Simulation summary

Within r2SCAN+U, Li2Al2CrSbO8 (space group Cm) is found to have an E_above_hull of 0.0 meV per atom, a crystal density of 4.57 g/cm3 and a formation energy E_f calculated with spin–orbit coupling (SOC) of -2.611 eV/atom.

Within DFT-r2SCAN, SrCaNi2In4 (space group Amm2) is found to have a Re ε_r at 633 nm wavelength of 0.61 and an imaginary part of the dielectric function at 633 nm of 17.

Cs2K3TlCl6 (space group C2/m) was studied in r2SCAN+rVV10, where its electron DOS mass m_de equals 1.1 mₑ, its electron effective density of states (Nc) at room temperature equals 3e+19 per cm³, its energy separation to the next conduction band equals 0.44 eV, its hole effective mass equals 5.0 mₑ, its valence-band density-of-states effective mass equals 5.1 mₑ and its effective DOS N_v (T = 300 K) equals 2.9e+20 per cm³.

The (001) surface of Sr3Ca(O2)4 (space group I4/mcm) was studied in DFT-r2SCAN, where its specific surface energy equals 0.37 J/m2.

RbUTaS6 (space group P312) was studied in r2SCAN+rVV10, where its in-plane electron effective mass m*_ab equals 45 mₑ.

Within HSEsol, AlB2-type CrB2 (space group P6/mmm) (+2% biaxial strain in the (0001) plane, other dimensions held) is found to have a computed band gap of 0.00 eV. In experiments on unstrained CrB2 (P6/mmm), the band gap is 0 eV (a metal, no gap).

SrPt2S4 (0 1 0) (space group P2_1/m) (half a plane of PtS2 termination above SrPtS2, from the bulk band edges) was studied in DFT-HSE06, where its surface IP equals 6.45 eV.

Within r2SCAN+rVV10 shifted to the HSE06 gap, Na2TlBiSe4 (space group P2/m) is found to have a computed absorption onset energy minus bandgap of 0.90 eV, an E_onset (direct absorption, α = 10/μm) of 1.73 eV, an α_direct at λ = 589 nm of 9.7 per μm and an ideal solar cell efficiency for a 0.5 μm thick absorber with direct absorption only of 5.2 %.

In4Sn3O12 (space group P1) was studied in DFT-r2SCAN (remark: signs depend on the cell's orientation), where its piezoelectric matrix element d31 (strain-charge form) equals -0.1 pC/N, its piezoelectric matrix element d32 (strain-charge form) equals 1.3 pC/N, its piezoelectric matrix element d33 (strain-charge form) equals -1.9 pC/N, its piezoelectric matrix element d34 (strain-charge form) equals 2.4 pC/N, its piezoelectric matrix element d35 (strain-charge form) equals 3.7 pC/N and its piezoelectric matrix element d36 (strain-charge form) equals 0.7 pC/N.

Cs2PS4 (space group P21/m) was studied in r2SCAN+rVV10, where its density of electronic states at ε_F equals 0.080 per eV per atom.

Within DFT-HSE06, Hf2NbV5S12 (space group P1) (+1.2% biaxial strain in the (001) plane) is found to have a lattice constant a of 7.678 Å, a b lattice parameter of 7.687 Å, a c of 7.652 Å, a crystal density of 4.485 g/cm3, a mean nearest-neighbour distance of 2.345 Å and a minimum first-shell distance around Nb of 2.373 Å.

Within DFT-HSE06, the (11-20) surface of Mg8ZnN6 (space group P63/mcm) (ending in Mg6N3 over Mg4Zn2N6, from the bulk band edges) is found to have a surface IP of 4.49 eV.

HgAl2O4 (space group P2_1/c) was studied in r2SCAN+rVV10, where its magnetization M equals 0.00 Bohr magnetons per atom.

Within r2SCAN+U, WP2O7 (space group Pa-3) is found to have a principal EFG component V_zz at the W site of 31.6 ×10²¹ V/m², an asymmetry parameter of the electric field gradient at W of 0.07, a principal EFG component V_zz at the P site of 4.90 ×10²¹ V/m² and an asymmetry parameter of the electric field gradient at P of 0.00.

Within DFT-r2SCAN, TaW2 (space group I4/mmm) is found to have a N(E_F) with SOC of 0.44 per eV per atom and a cohesive energy with SOC of 7.69 eV/atom.

Within DFT-r2SCAN, SrZnTeO5 (space group C2/c) is found to have an ω_max(Γ) of the simulation cell of 792.4 cm^-1.

Within BEEF-vdW, RhSeBr (space group P3m1) (on the lattice of RhTeBr) is found to have a C33 of 6.67 GPa, a C44 of 3.11 GPa and a VRH Poisson's ratio of 0.177.

Ca2CoHfO6 (space group P2_1/c) was studied in r2SCAN+U, where its E(VB) − E(VB−1) in the spin channel of the valence-band maximum equals 0.00 eV.

Within DFT-r2SCAN, Nb5V (space group C2/m) is found to have a principal EFG component V_zz at the V site of -0.57 ×10²¹ V/m², an asymmetry parameter of the electric field gradient at V of 0.63, a magnitude of the V quadrupole coupling constant of 0.719 MHz and a highest V NQR frequency of 0.148 MHz.

HfTa3P4 (space group Pm-3m) was studied in PET-OMAD-S (machine-learned potential), where its frequency of the lowest Γ-point optical mode (negative values denote imaginary frequencies) equals -151.6 cm^-1.

Hf2OBr5 (space group I4/mmm) was studied in SevenNet-l3i5 (machine-learned potential), where its formation energy equals -1.61 eV/atom.

Within r2SCAN+U, Mg14ZnVO16 (space group Pmmm) is found to have a second-order elastic constant C11 of 315 GPa, a second-order elastic constant C12 of 95.9 GPa, a second-order elastic constant C13 of 97.4 GPa, a second-order elastic constant C22 of 313 GPa, a second-order elastic constant C23 of 100 GPa and a second-order elastic constant C33 of 312 GPa.

The (110) surface of CdSnSb2 (space group I-42d) was studied in r2SCAN+rVV10, where its specific surface energy equals 0.56 J/m2.

CaZrAs (space group P4/nmm) was studied in DFT-r2SCAN, where its lightness (L*) equals 64, its a* coordinate in CIELAB color space equals 8, its CIE 1976 b* coordinate equals -1 and its CIELAB chroma C* equals 8.

Sr2YGaS5 (space group Cmc21) was studied in DFT-r2SCAN, where its rigidity modulus equals 26.9 GPa, its E equals 68.3 GPa, its Poisson's coefficient ν equals 0.27, its crystal density equals 3.79 g/cm3, its bulk modulus equals 47.9 GPa and its universal anisotropy index A^U equals 0.96.

Within DFT-r2SCAN, TiTa5W2 (space group I4/mmm) is found to have a principal EFG component V_zz at the Ti site of 0.38 ×10²¹ V/m², an asymmetry parameter of the electric field gradient at Ti of 0.00, a magnitude of the Ti quadrupole coupling constant of 2.30 MHz, a highest Ti NQR frequency of 0.492 MHz, a principal EFG component V_zz at the W site of -2.33 ×10²¹ V/m² and an asymmetry parameter of the electric field gradient at W of 0.00.

Within r2SCAN+rVV10 with HSE06 band edges, the o-Zr3N4(101)/tetragonal SnO2(100) interface is found to have a VBM of Zr3N4 relative to SnO2 of 2.97 eV and a CBM of Zr3N4 relative to SnO2 of 2.08 eV.

C6H14Cl3N2NaO8 (space group P-1) was studied in r2SCAN+SOC, where its energy separation of the spin-split valence bands equals 0.00 meV, its valence-band linear Rashba/Dresselhaus spin-splitting coefficient equals 0.00 eV Å, its conduction-band spin splitting equals 0.00 meV and its spin-splitting coefficient α_CB equals 0.00 eV Å.

Within a Pourbaix diagram (r2SCAN, with tabulated energies of ions and oxides), Cu2SiO3 (space group P-42m) (pH: 7) is found to have a Pourbaix decomposition energy at pH 7 and 1.23 V of 0.36 eV/atom, a mole fraction of constituent elements other than O and H leached or evolved as gas at 1.23 V, pH 7 of 33 % and a volume ratio of oxygen-containing solid products to the parent phase at pH 7 and 1.23 V of 0.3.

Na2LiSnBr6 (space group R3) was studied in r2SCAN+rVV10, where its principal EFG component V_zz at the Li site equals 0.01 ×10²¹ V/m², its asymmetry parameter of the electric field gradient at Li equals 0.00, its magnitude of the Li quadrupole coupling constant equals 0.0096 MHz, its highest Li NQR frequency equals 0.0048 MHz, its principal EFG component V_zz at the Sn site equals 0.154 ×10²¹ V/m² and its asymmetry parameter of the electric field gradient at Sn equals 0.00.

Within DFT-r2SCAN, Sr2Ni5Ge3 (space group R-3m) is found to have a volume of 17.6 Å³/atom.

Within r2SCAN+rVV10, Sr5P8 (space group C2/m) (at 300 K) is found to have a 50% quantile of the κ_L-weighted phonon frequency distribution of 59 cm^-1 and a 90% quantile of the κ_L-weighted phonon frequency distribution of 122 cm^-1.